BaPoO$_{3}$ in #221 by r2SCAN+rVV10 -> magnetic moment 0.00 μB/atom
CsFeS2 in Immm by DFT (PBEsol) -> largest spin moment on one atom 2.722 μB
half-Heusler ZrPdBi by r2SCAN, from the optical spectrum -> plasma energy of the free electrons 3.82 eV
Sb$_{4}$O$_{5}$ in #44, gap: HSE06, wavelength: 589, thickness: 500 by r2SCAN with spin-orbit coupling, by independent particles and with the shift to HSE06's gap -> spread of the onset of absorption between polarisations with spin-orbit coupling 0.01 eV, absorption coefficient at 589 nm with spin-orbit coupling 0.00 per μm, limiting solar efficiency of a film 500 nm thick with spin-orbit coupling 3.3 %, electronic permittivity by independent particles with spin-orbit coupling 4.68, Abbe number with spin-orbit coupling 10.1
ordered HgS$_{0.5}$Te$_{0.5}$ in #156, on the lattice of Cd2STe by PBE0 -> theoretical band gap 0.00 eV
rubidium superoxide in #139 by PET-OMAD-S (machine-learned potential) (remark: without LO-TO splitting) -> highest zone-center phonon 1187 cm-1
D022 tantalum trialuminide, at 9 GPa by r2SCAN meta-GGA -> volume 14.8 Å³/atom [experiment: TaAl3 (I4/mmm) at ambient pressure: volume = 15.75 Å³/atom (293 K, diffraction)]
LiLuS$_{2}$ in #5 by r2SCAN meta-GGA -> magnetic moment 0.00 μB/atom
Ba$_{5}$PdTl$_{2}$ in #69, species: C2H2 H2 by r2SCAN meta-GGA -> energy given off on taking up C2H2 4.45 eV per molecule, mass that the first step takes up as C2H2 0.9 %, energy given off on taking up H2 1.76 eV per molecule, mass that the first step takes up as H2 0.03 %
CsCo$_{2}$Te$_{2}$ in #65, double counting: fixed, kelvin: 600 by PBEsol+DMFT at 600 K with a fixed double counting -> magnetic ions' share of the states at the poorer edge of the gap by DMFT, taken as 0 if there is no gap or a wide band sets it 0.0 %, mean lasting moment of the Co atoms by DMFT 1.4 μB
CsTaMoO$_{6}$ in #9 by DD-r2SCANH with spin-orbit coupling -> excess of the least direct gap over the band gap by DD-r2SCANH 0.10 eV
CaBe$_{2}$P$_{2}$ in #164 by PET-MAD-S 1.6 (machine-learned potential) -> volume 16.1 Å³/atom
Na$_{3}$Fe$_{5}$O$_{9}$ in #4 by r2SCAN+U -> volume 14.0 Å³/atom [experiment: Na3Fe5O9 (C2/c): volume = 12.59 Å³/atom (diffraction)]
TiVCu3In3 in P4mm, neutral V vacancy, 32-atom cell by DFT (PBEsol) -> density of states within about 0.4 eV of the Fermi level 0.662 states/eV per atom, spin polarisation near the Fermi level 2.45 %, net spin moment of the cell 4.765 μB, largest spin moment on one atom 1.317 μB
CuBe in #221 by r2SCAN+rVV10, from the optical spectrum -> plasma energy of the free electrons 9.75 eV
Ba$_{2}$CeMoO$_{6}$ in #87 by r2SCAN+U -> largest atomic moment 1.06 μB, magnetisation 0.00 T, lead of parallel spins over the best other order -24 meV per magnetic atom
Al in Fm-3m, at 12 GPa by DFT (PBEsol) -> volume 14.5 Å³/atom [experiment: Al (Fm-3m) at ambient pressure: volume = 16.60 Å³/atom (diffraction)]
zinc selenide by HSE06@PBE -> theoretical band gap 2.37 eV [experiment: band gap = 2.7 eV (p-type)]
RaSrHf$_{2}$O$_{6}$ in #123 by r2SCAN meta-GGA -> magnetic moment 0.00 μB/atom
ordered In$_{0.5}$Ga$_{0.5}$N in #166, +3% uniaxial strain along [0001] by DFT (PBEsol) -> mean transverse strain -0.555 %
TeBr2Cl2 in I-42m by r2SCAN+rVV10 -> formation energy -0.60 eV/atom
Ra3In2O5Cl2 in I4/mmm by r2SCAN meta-GGA -> theoretical band gap 1.81 eV
Cr$_{2}$OsO$_{6}$ in #136 by r2SCAN+U -> density 7.11 g/cm³
Hf$_{2}$Te in #12 by r2SCAN+rVV10 -> density 11.65 g/cm³, energy above competing phases 110 meV/atom, cohesive energy 5.77 eV/atom, states at Fermi level 0.57 per eV per atom
orthorhombic SiS2 in Ibam, +1.2% uniaxial strain along [100] by PBE+D3(BJ) -> lattice constant a 5.449 Å, lattice constant b 9.428 Å, lattice constant c 5.525 Å, density 2.158 g/cm³, mean distance to the nearest neighbour 2.142 Å, shortest distance from S to its first shell of neighbours 2.142 Å [experiment: SiS2 (Ibam): a = 5.564 Å (structure determination, on the paper's own axes); unstrained SiS2 (orthorhombic, Ibam): density = 2.04 g/cm³]
Li$_{5}$Fe$_{4}$O$_{8}$ in #1 by r2SCAN meta-GGA -> density 3.59 g/cm³, cohesive energy 4.73 eV/atom
Cs2AgSbI6 in I4/m by r2SCAN+rVV10 -> electron effective mass 0.27 m_e
K$_{4}$Mn$_{3}$F$_{12}$ in #65 by DFT (PBE) -> largest atomic moment 3.64 μB, magnetisation 0.00 T, lead of parallel spins over the best other order -34.3 meV per magnetic atom
NaTaO$_{2}$ in #194 by HSE06 hybrid DFT -> theoretical band gap 2.42 eV
potassium molybdate in #70 by r2SCAN meta-GGA -> electron self-trapping energy 1.03 eV, depth of the self-trapped electron's level 2.29 eV, depth of the level of an electron self-trapped on Mo 2.29 eV
IrCu$_{2}$ in #139 by PET-OMat-S (machine-learned potential) -> lowest optical phonon at the zone centre (negative if imaginary) 129.4 cm⁻¹
PdP$_{2}$O$_{6}$ in #53 by r2SCAN meta-GGA -> density 3.59 g/cm³, energy above competing phases -44 meV/atom, cohesive energy 4.97 eV/atom